Values from experiment

[experimental] CuAlS2 (I-42d, 16 atoms per cell): volume of the conventional unit cell = 297.1 Å³
[experimental] WSi2 (C11, tetragonal, I4/mmm, Z = 2): volume of the conventional unit cell = 80.72 Å³
[experimental] Cu2P8Se3Br2 (Pbcm, 60 atoms per cell, diffraction): volume of the conventional unit cell = 1452 Å³
[experimental] Er5Ni2In (I4/mcm, Z = 4, polycrystal, powder XRD): volume of the conventional unit cell = 753.5 Å³
[experimental] Cr2As (tetragonal, P4/nmm, 6 atoms per cell): volume of the conventional unit cell = 83.25 Å³
[experimental] ZrSnF6 (P2/c, 16 atoms per cell, 295 K, diffraction): volume of the conventional unit cell = 221.4 Å³
[experimental] RbC2N7O6 (P-1, 32 atoms per cell, 100 K, diffraction): volume of the conventional unit cell = 423.8 Å³
[experimental] Mg2Si (CaF2 type, Fm-3m, Z = 4): volume of the conventional unit cell = 262.1 Å³